Computed values

At the HSE06 level, La12OCl34 (Pm) shows a computed band gap of 5.6 eV. According to r2SCAN with HSE06 band edges, V_Se in stannite-type InZn2CuSe4 (remark: further charges may be stable) has a zero phonon line (electron capture at charge +2) of 0.92 eV and a classical barrier to nonradiative capture (electron capture at charge +2) of 0.02 eV. According to r2SCAN with HSE06 band edges, Sr_Ga in Ga2Sr3O6 (I4/mmm) has a zero phonon line (electron capture at charge 0) of 1.91 eV, a relaxation energy (electron capture at charge 0) of 1.21 eV, a mean phonon energy (electron capture at charge 0) of 51 meV, a lower bound on the Huang Rhys factor (electron capture at charge 0) of 23.8, a classical barrier to nonradiative capture (electron capture at charge 0) of 0.10 eV and an emission peak if radiative (electron capture at charge 0) of 0.69 eV. According to r2SCAN + SOC, holes in copper magnesium tin sulfide (I-42m) (remark: The undoped crystal's own electrons and holes change the coefficient by 10 μV/K or more up to 10¹⁸ per cm³ at 600 K and up to 10¹⁹ at 900 K, and the second set's often at heavier doping and lower temperature too. Those values, of which some even have their sign reversed, hang on the gap, and on giving electrons and holes the same relaxation time. r2SCAN usually makes a gap too narrow. HSE06 gives these bands a gap of 1.47 eV) has a Seebeck coefficient at 900 K (doping 1e+18 per cm³) of -125 μV/K, a Seebeck coefficient at 900 K (doping 1e+19 per cm³) of 437 μV/K, a Seebeck coefficient at 900 K (doping 1e+20 per cm³) of 380 μV/K and a Seebeck coefficient at 900 K (doping 1e+21 per cm³) of 198 μV/K. At the rev-vdW-DF2 level, SnZn2GeS6 (R3) shows a computed smallest direct gap of 0.897 eV. At the r2SCAN level, copper bismuthate (P4/ncc) shows a vibrational free energy (50 K) of 52 meV/atom, a vibrational free energy (100 K) of 49 meV/atom, a vibrational free energy (200 K) of 35 meV/atom, a vibrational free energy (298 K) of 13 meV/atom, a vibrational free energy (600 K) of -94 meV/atom and a vibrational free energy (1000 K) of -293 meV/atom. According to r2SCAN+rVV10, C14H18N4O2S2Si (C2) has a volume of 10 Å³/atom. As measured, it has a volume of 10.72 Å³/atom (173 K, diffraction). According to r2SCAN + SOC, Bi2PdFeZr2 (I-42d) (remark: The undoped crystal's own electrons and holes change the coefficient by 10 μV/K or more up to 10¹⁸ per cm³ at 600 K and up to 10¹⁹ at 900 K, and the second set's often at heavier doping and lower temperature too. Those values, of which some even have their sign reversed, hang on the gap, and on giving electrons and holes the same relaxation time. HSE06 gives these bands a gap of 1.00 eV) has a undoped Seebeck coefficient (a, 600 K) of -32 μV/K, a undoped Seebeck coefficient (a, 900 K) of -25 μV/K, a undoped Seebeck coefficient (c, 600 K) of -556 μV/K and a undoped Seebeck coefficient (c, 900 K) of -384 μV/K. At the r2SCAN+rVV10 level, Pt3Te4(0001) on Pt(111), lattice match 3 shows a work of separation of 2.08 J/m², a shortest distance across of 2.51 Å and a contact potential of -1.01 eV. At the r2SCAN level, Ga2InRuSc4 (R-3m) shows a volume of 19 Å³/atom. According to r2SCAN, CaYZn10 (Pmmm) has a states at the Fermi level of 0.30 per eV per atom. According to BEEF-vdW, AgPdSc (Cmcm) has a volume of 18 Å³/atom.